Calculated properties

At the DFT (r2SCAN) level, ZrAgIn (F-43m) shows a shear modulus of 46 GPa and a Young's modulus of 120 GPa. According to DFT (r2SCAN), monoclinic Ti4In5Al2 (P2/m, monoclinic) has an elastic constant (C46) of 5.4 GPa. According to r²SCAN+rVV10, triclinic C30H16Cl2CuN4O4 (P-1, triclinic) has a nearest neighbours (H–C) of 1.08 Å, a nearest neighbours (C–O) of 1.22 Å, a nearest neighbours (N–C) of 1.29 Å, a nearest neighbours (C–C) of 1.38 Å, a nearest neighbours (N–Cu) of 2.05 Å and a nearest neighbours (Cu–Cl) of 2.26 Å. According to DFT (r2SCAN), orthorhombic Ce2YbPdPt2Sn3 (Amm2, orthorhombic) has a states at Fermi level with spin-orbit coupling of 1.55 per eV per atom. Experimentally, PdSeO4 (C2/c) has a = 8.171, b = 5.286, c = 8.115 Å (single crystal, single-crystal X-ray diffraction, on the paper's own axes). According to DFT-PBEsol, monoclinic palladium(II) selenate (C2/c, monoclinic) has a density of 4.366 g/cm³, a mean distance to the nearest neighbour of 1.742 Å, a lattice constant a of 7.814 Å, a lattice constant b of 6.410 Å, a lattice constant c of 7.665 Å and a β of the conventional cell of 98.81 °. According to DFT (r2SCAN), hexagonal PrCd2 (P6/mmm, hexagonal) has an elastic constant (C11) of 117 GPa, an elastic constant (C12) of 37.7 GPa, an elastic constant (C13) of 38.1 GPa, an elastic constant (C33) of 45.5 GPa and an elastic constant (C44) of 20.1 GPa. At the DFT (r2SCAN) level, RhZnGa2 (Cmcm) shows a field gradient Vzz (Rh) of 4.85 ×10²¹ V/m², a field gradient's asymmetry (Rh) of 0.07, a field gradient Vzz (Zn) of -7.47 ×10²¹ V/m², a field gradient's asymmetry (Zn) of 0.35, a quadrupole coupling size (Zn) of 22.0 MHz and a highest NQR line (Zn) of 6.46 MHz. At the r²SCAN+rVV10 level, TiVSe4 (P2/m) (remark: metallic, and in good metals electrons carry most of the heat) shows a bulk over shear modulus of 1.61, a longitudinal sound speed of 3.59 km/s, a transverse sound speed of 2.09 km/s, a mean sound speed of 2.32 km/s, a Debye temperature of 249 K and a minimum lattice thermal conductivity of 0.56 W/(m K). According to DFT (r2SCAN), LaMn2Ni3 (P6/mmm) has a shear modulus of 56 GPa and a Young's modulus of 144 GPa. At the a dielectric-dependent hybrid+SOC level, a β-Al0.25In0.5Ga1.25O3/β-In0.25Ga1.75O3 heterostructure, pseudomorphic on β-Ga2O3(010) (remark: this method failed a lab check: barrier for holes) shows a hole barrier from the first layer into the second of 0.170 eV. At the PET-OMat-S (machine-learned potential) level, monoclinic LaScZr2P4 (P2_1/m, monoclinic) ((2,2) superlattice) shows a bulk modulus of 103 GPa. According to DFT (r2SCAN), tetragonal Ni9CuSn2 (P4/mmm, tetragonal) has a plasma frequency of 3.46 eV, a rms Fermi velocity of 2.53 ×10⁵ m/s, a resistivity times mean free path of 13.0 ×10⁻¹⁶ Ω m², a lowest plasma frequency of 3.17 eV, a highest plasma frequency of 3.60 eV and a resistivity times mean free path along best axis of 11.9 ×10⁻¹⁶ Ω m². According to r²SCAN+rVV10, orthorhombic C10H8CdCl2N2 (Pban, orthorhombic) has an electron mass within layers of 3.8 m_e, an electron density of states mass of 6.2 m_e, an effective density of conduction states at 300 K of 3.9e+20 per cm³, a distance to the next conduction band of 0.00 eV, a hole mass of 2.5 m_e and a hole mass within layers of 1.7 m_e. According to r²SCAN+D4, monoclinic Zr2TaTe6 (C2/m, monoclinic) has a volume of 30.1 Å³ per atom. At the r²SCAN+SOC level, orthorhombic Hf4C3N (Cmmm, orthorhombic) shows an energy of formation of -1.39 eV per atom. At the r²SCAN+D4 level, SiAs4Te7 (P-3m1) shows a density of 6.14 g/cm³.